The first ionisation energy of magnesium is 738 kJ/mol. In the gas phase, potassium has a first ionisation energy of 419 kJ/mol as a free atom. The first ionisation energy of nickel is 737 kJ/mol. The measured first ionisation energy of neodymium is 533 kJ/mol.